Computed values

* CaHfO3 [R-3c], electrons: r2SCAN + SOC thermopower at 900 K for a doping level of 1e+18 cm⁻³ -647 μV/K, thermopower at 900 K for a doping level of 1e+19 cm⁻³ -450 μV/K, thermopower at 900 K for a doping level of 1e+20 cm⁻³ -267 μV/K, thermopower at 900 K for a doping level of 1e+21 cm⁻³ -136 μV/K
* CuBeGaSe3 [Cm], at 600 kelvin: DFT (r2SCAN) lattice contribution to the thermal conductivity along a within one grain of size 100 nm 2.3 W/(m K), intragranular κ_lat along the b axis (grain size 100 nm) 3.3 W/(m K), single-grain lattice thermal conductivity κ_l (c axis, 100 nm grain) 2.1 W/(m K)
* BaLaMnNbO6 [P1]: r2SCAN+U 1D u_rms(Ba) at 0 K 0.035 Å, 1D u_rms(La) at 0 K 0.037 Å, 1D u_rms(Mn) at 0 K 0.042 Å, 1D u_rms(Nb) at 0 K 0.032 Å, 1D u_rms(O) at 0 K 0.061 Å
* LaAm3N4 [Cmmm]: DFT (r2SCAN) Re ε_r at 633 nm wavelength 5.4, imaginary part of the dielectric function at 633 nm 6.3
* Ba4SiCl4 [C2/m], (010) surface, 9.3 Å film: r2SCAN+D3(BJ)-ATM calculated lowest direct bandgap 0.701 eV
* CeIn2WO8 [Cmmm]: DFT (r2SCAN) average atomic basin volume of cerium from Bader analysis 15.9 Å3, average atomic basin volume of indium from Bader analysis 11.8 Å3, average atomic basin volume of tungsten from Bader analysis 8.7 Å3, average atomic basin volume of oxygen from Bader analysis 13.7 Å3
* CrRh4 [I4/m]: revTPSS net magnetization 0.34 μB/atom
* cubic boron arsenide: DFT (r2SCAN) (remark: without LO-TO splitting) ω_max(Γ) 698 1/cm [experiment: highest zone-centre phonon = 698 cm⁻¹ (zinc blende, single crystal, 294 K, Raman spectroscopy)]
* YGa2BO6 [C2/c]: DFT (r2SCAN) average electron effective mass 0.48 m_0
* β-Si3N4 [P63/m], C on Si's site next to Hf on Si's site: hybrid DFT (HSE06) binding energy of the complex (energy released on pairing) for p-type limit, E_F = E_v 1.05 eV, binding energy of the complex (energy released on pairing) for E_F = E_v + E_g/2 0.78 eV, binding energy of the complex (energy released on pairing) for neutral defects 0.78 eV
* mercury(II) molybdate (HgMoO4) [C2/c]: DFT (r2SCAN) energy above hull (E_hull) 0.0 meV per atom, atomisation energy per atom 4.49 eV atom⁻¹, D_calc 7.24 g/cm³, formation energy per atom including spin-orbit coupling -1.574 eV atom⁻¹
* InAl2P3 [Imm2], pressurized to 4 GPa: DFT-LDA calculated lowest direct bandgap 1.462 eV